Y₃PdCu₂ in #65 by DFT (r2SCAN) -> λ at the reflectance dip 410 nm, reflectivity at the dip 28 %
Pd₅Pt₅Cu₂ in #12 by DFT (r2SCAN) -> theoretical band gap 0.0 eV
SrNi₂O₄ in #11 by r2SCAN+U -> Curie-Weiss temperature θCW 1.8 K
scandium tantalate in #14 by DFT (r2SCAN) -> energy above hull (E_hull) 27 meV per atom, crystal binding energy relative to isolated atoms 7.35 eV per atom, D_calc 6.76 g/cm³, heat of formation with spin-orbit effects included -3.452 eV per atom
NiAs-type aluminum arsenide in #194 by OFR2 -> V/N 18 Å³ per atom [experiment: AlAs (F-43m): volume = 22.67 Å³/atom (diffraction)]
α-AgGaO2 in R-3m, F on O's site, in equilibrium with the phases into which the crystal would decompose by r2SCAN with HSE06 band edges (remark: further charges may be stable) -> defect formation energy ΔHD,q (q = +1, EF = EV) -0.38 eV, defect formation energy ΔHD,q (q = 0, EF = EV) 1.60 eV
BaPtS₃ in #194 by DFT (r2SCAN) -> modulus of the sulfur nuclear quadrupole coupling e²Qq/h 28.1 MHz, position of the highest-frequency peak in the sulfur NQR spectrum 14.1 MHz
lead metastannate in #148 by AMSET without the carriers' screening of phonons (r2SCAN's bands fitted to HSE06's, with spin-orbit coupling) -> polar optical phonon (POP) fraction of intrinsic electron scattering at 900 K 94 %, AMSET n-type PF_best/PF_worst at 900 K and the optimal doping for the best axis 1.1, n-type PF_max at 900 K (AMSET, best axis) 7.2 μW/(cm K²), electrical conductivity at an electron concentration of 10¹⁹ cm⁻³ and 900 K (AMSET) 3 S/cm, μe (n = 10¹⁹ cm⁻³, 900 K, AMSET) 2 cm² V⁻¹ s⁻¹
NH4H2PO2 in Cmme by r2SCAN+rVV10 -> N 2p orbital occupancy per atom 4.3, nitrogen 2p band centre (filled states only, valence band top at zero) -6.61 eV, H 1s orbital occupancy per atom 0.7, hydrogen 1s band centre (filled states only, valence band top at zero) -5.55 eV, P 3p orbital occupancy per atom 1.9, phosphorus 3p band centre (filled states only, valence band top at zero) -4.87 eV
CsCuHgSe2 in Cmme by r2SCAN with spin–orbit coupling -> spin splitting ΔEVB 0.00 meV, linear-in-k valence-band spin-splitting parameter 0.00 eV Å, spin splitting of the conduction band 0.00 meV, CB spin-splitting coefficient α 0.00 eV Å
BaSr₁₅ in #123, neutral missing strontium atom (site 3 of 7), periodic cell with 32 atoms by hybrid DFT (HSE06) -> density of states within about 0.4 eV of the Fermi energy 1.085 states/eV per atom
LiTiRhPb in #216, uniaxial strain ε = +1% along [001] by WC -> theoretical band gap 1.0 eV